Compound & Symmetry & System & Method & Remark & Result & experimental value \\
\hline
La(111) on Mo2N(101) (anti-anatase structure) & - & - & r2SCAN+rVV10 & this method failed its lab check & work of separation 3.45 J/m²; work of adhesion (at most twice the metal's surface energy) 1.70 J/m²; contact angle 0 degrees & - \\
SnCuHf$_4$C$_2$ & #187 & - & r2SCAN & - & wavelength (dip in reflectance) 610 nm; reflectance (dip in reflectance) 45 % & - \\
ilmenite-type SnZnO$_3$ & #148 & at a temperature of 300 K & r2SCAN & - & lattice thermal conductivity within one 100 nm grain (a) 4.8 W/(m K); lattice thermal conductivity within one 100 nm grain (b) 4.8 W/(m K); lattice thermal conductivity within one 100 nm grain (c) 3.6 W/(m K) & - \\
RuAgH$_2$Cl$_8$ & #2 & - & r2SCAN+rVV10 & - & mean Bader basin volume (Ag) 18.5 Å³; mean Bader basin volume (Ru) 12.0 Å³; mean Bader basin volume (H) 3.3 Å³; mean Bader basin volume (Cl) 28.3 Å³ & - \\
PmCaCsCl$_6$ & #163 & - & HSE06 & 4f levels left out & calculated least direct gap 6.77 eV & - \\
VFrTe$_2$(001) surface & #15 & film 11.3 angstroms in thickness & v2-sregTM & - & magnetic moment 0.50 μB/atom & - \\
CsRb2TaTe4 & I-42m & - & optB88-vdW & - & formation energy -0.86 eV/atom & - \\
Cd$_2$OTe & #122 & neutral missing oxygen atom, pure-element reservoirs, 32-atom supercell & HSE06 & doubtful: it includes the strain energy of another functional's geometry & formation energy 2.81 eV & - \\
Al$_2$Zn$_4$La$_3$ & #12 & - & r2SCAN & - & mean Bader basin volume (La) 24.4 Å³; mean Bader basin volume (Zn) 24.0 Å³; mean Bader basin volume (Al) 21.5 Å³ & - \\
Al$_2$RhZr$_6$ & #189 & - & r2SCAN & - & mean interband ε2 from 800 to 2500 nm 30 & - \\
CuPtAsS2 & Cmc21 & - & r2SCAN + SOC & The undoped crystal's own electrons and holes change the coefficient by 10 μV/K or more up to 10²⁰ per cm³ at 300 K, up to 10²⁰ at 600 K and up to 10²¹ at 900 K, and the second set's often at heavier doping and lower temperature too. Those values, of which some even have their sign reversed, hang on the overlap, and on giving electrons and holes the same relaxation time. r2SCAN can close a real gap. HSE06 gives these bands a gap of 0.43 eV & undoped conductivity over relaxation time (a, 300 K) 7.3 ×10¹⁸ per Ω m s; undoped conductivity over relaxation time (a, 600 K) 11 ×10¹⁸ per Ω m s; undoped conductivity over relaxation time (a, 900 K) 17 ×10¹⁸ per Ω m s; undoped conductivity over relaxation time (b, 300 K) 3.9 ×10¹⁸ per Ω m s; undoped conductivity over relaxation time (b, 600 K) 5.9 ×10¹⁸ per Ω m s; undoped conductivity over relaxation time (b, 900 K) 9.0 ×10¹⁸ per Ω m s & - \\
IrHfY & #62 & - & r2SCAN & - & colour CIELAB (L*) 72; colour CIELAB (a*) 3; colour CIELAB (b*) 3; colour CIELAB (C*) 5 & - \\
V5Mo4Ru & P4/mmm & - & r2SCAN & - & reflectance (450 nm) 58 %; reflectance (550 nm) 60 %; reflectance (633 nm) 61 %; reflectance (650 nm) 61 % & - \\
wurtz-stannite GaCd$_2$AgS$_4$ & - & antisite silver on the cadmium sublattice, growth conditions giving the lowest defect formation energy & r2SCAN with HSE06 band edges & - & formation energy with Fermi level in mid gap 0.32 eV & - \\
MgNa$_2$GeCl$_6$ & #146 & - & r2SCAN & - & nearest neighbours (Mg–Cl) 2.46 Å; nearest neighbours (Ge–Cl) 2.59 Å; nearest neighbours (Na–Cl) 2.73 Å & - \\
Fm-3m Fe3Al(111) on P-3m1 Ge2As2Te5(0001) & - & - & r2SCAN+rVV10 & - & shortest distance across 2.51 Å; interface dipole -0.531 eV & - \\
Ge$_3$Se$_2$S & #12 & - & HSE06+D3 & - & formation energy -0.20 eV/atom & - \\
AlNi$_4$Ce & #65 & - & r2SCAN & - & field gradient Vzz (Al) -2.14 ×10²¹ V/m²; field gradient's asymmetry (Al) 0.91; quadrupole coupling size (Al) 7.58 MHz; highest NQR line (Al) 2.04 MHz & - \\
brenkite (Ca$_2$CO$_3$F$_2$) & - & - & r2SCAN & - & isochoric specific heat at 298 K 0.813 J/(g K) & - \\
PdLi$_2$P$_2$O$_7$ & #74 & - & HSE06 & - & volume 12.8 Å³/atom & volume 11.42 Å³/atom (diffraction) \\
NiCu$_2$TeO$_6$ & #73 & - & r2SCAN+U & - & largest atomic moment 1.69 μB; magnetisation 0.00 T; lead of parallel spins over the best other order -9 meV per magnetic atom & - \\
OsInO$_4$ & #109 & - & HSE06 & - & calculated band gap 1.69 eV & - \\
SnMgAcBr & #166 & - & r2SCAN+rVV10 & - & hole mass (in the ab plane) 0.91 m_e; hole mass (along c) 3.6 m_e & - \\
Ca$_5$P$_3$O$_{12}$F & #176 & - & r2SCAN & - & field gradient Vzz (P) 0.33 ×10²¹ V/m²; field gradient's asymmetry (P) 0.79; field gradient Vzz (F) -1.86 ×10²¹ V/m²; field gradient's asymmetry (F) 0.00 & - \\